DFT results

Within a learned potential, quasi-harmonic to first order, on a structure that the potential relaxed and DFT didn't, BN (Imm2) is found to have an orientationally averaged coefficient of linear thermal expansion α at room temperature from a machine-learned interatomic potential of -0.6 ×10⁻⁶ K⁻¹, an average linear CTE (300–1000 K, MLIP) of 1.0 ×10⁻⁶ K⁻¹, a Grüneisen γ (300 K, ML potential) of -0.15, an α_V K_T (300 K, ML potential) of -0.22 MPa/K, an a-axis CTE at room temperature (MLIP) of -2.4 ×10⁻⁶ K⁻¹ and a b-axis CTE at room temperature (ML potential) of -1.5 ×10⁻⁶ K⁻¹. Experimentally, BN (hexagonal layered (h-BN), P63/mmc) has a linear thermal expansion coefficient of -0.35 10⁻⁶/K (in the basal plane, 295 to 1263 K, in situ synchrotron x-ray powder diffraction). Experimentally, BN (hexagonal, P63/mmc) has a linear thermal expansion coefficient of 7.5 10⁻⁶/K (ceramic, 300 to 1275 K, hot-pressed).